DFT results

Compound & Space group & Case & Theory & Result & experiment \\
\hline
zinc diazide & P21/c, monoclinic & P on the N site, Wyckoff position 4e at (0.41, 0.57, 0.82) & hybrid DFT (HSE06) & (+/0) charge transition level above the VBM 0.86 eV; (+/0) charge transition level below the CBM 4.04 eV; (0/−) charge transition level above the VBM 2.79 eV; (0/−) charge transition level below the CBM 2.12 eV; (−/2−) charge transition level above the VBM 3.69 eV; (−/2−) charge transition level below the CBM 1.21 eV & - \\
GaC4N2H4Cl3 & C2/c, monoclinic & - & r2SCAN + SOC & r²SCAN energy gap with spin-orbit interaction 3.48 eV & - \\
LaHO & P4/nmm & - & r2SCAN+rVV10 & G-modulus 54 GPa; elastic modulus 139 GPa & - \\
Au5 Ca1 Mg4 & P4/mmm, tetragonal & - & DFT (r2SCAN) & PDOS(EF) of calcium 3d orbitals per eV per atom of Ca 0.47; PDOS(EF) of gold 5d orbitals per eV per atom of Au 0.050 & - \\
Ba1 Cl4 Pd1 & Cmc21, orthorhombic & - & hybrid DFT (HSE06) & calculated Eg (direct) 3.18 eV; calculated Eg (with SOC) 3.02 eV; crystal density 3.65 g/cm³; E_hull (compound itself excluded from the hull) 49 meV atom⁻¹ & - \\
mercury indium selenide & P-42m, tetragonal & - & DD-RSH-CAM with spin-orbit coupling & calculated band gap Eg 1.69 eV & HgIn2Se4 (I-4): band gap = 1.58 eV (experimental column of Table 2) \\
C16H12N6S4Zn & P-1, triclinic & - & r2SCAN+rVV10 & n(Zn 3d) per atom summed over filled states 9.9; zinc 3d band centre (filled states only, valence band top at zero) -5.83 eV; n(C 2p) per atom summed over filled states 2.6; carbon 2p band centre (filled states only, valence band top at zero) -5.16 eV; n(N 2p) per atom summed over filled states 3.9; nitrogen 2p band centre (filled states only, valence band top at zero) -5.26 eV & - \\
cadmium tin diarsenide & Pmn21, orthorhombic & - & DFT (LDA) & calculated band gap Eg 0.00 eV & CdSnAs2 (chalcopyrite, I-42d): band gap = 0.26 eV \\
RbY2InS4 & P-6m2 & +2% biaxial strain in the (11-20) plane & DFT-PBEsol & wavenumber of the lowest-lying optical phonon at the Brillouin zone centre (negative if imaginary) 36.81 1/cm; ε∞ (isotropic average) 6.418; directionally averaged long-wavelength refractive index 2.533 & - \\
La3CuGe3 & Imm2 & - & DFT (r2SCAN) & G-modulus 43 GPa; elastic modulus 107 GPa & - \\
Ba2 Ca1 In3 Pt4 & P-4m2, tetragonal & - & DFT (r2SCAN) & interband contribution to ε2 at 0.5 eV 72; interband contribution to ε2 at 0.75 eV 37; interband contribution to ε2 at 1 eV 21; interband contribution to ε2 at 1.25 eV 25; interband contribution to ε2 at 1.5 eV 19; interband contribution to ε2 at 2 eV 11 & - \\
orthorhombic ScAlN2(110) [wurtzite (10-10)]/orthorhombic Ca3SiO(100) heterostructure & - & - & r2SCAN+rVV10 with HSE06 band edges & valence band offset (ScAlN2 relative to Ca3SiO) -3.10 eV; conduction band offset (ScAlN2 relative to Ca3SiO) 0.558 eV & - \\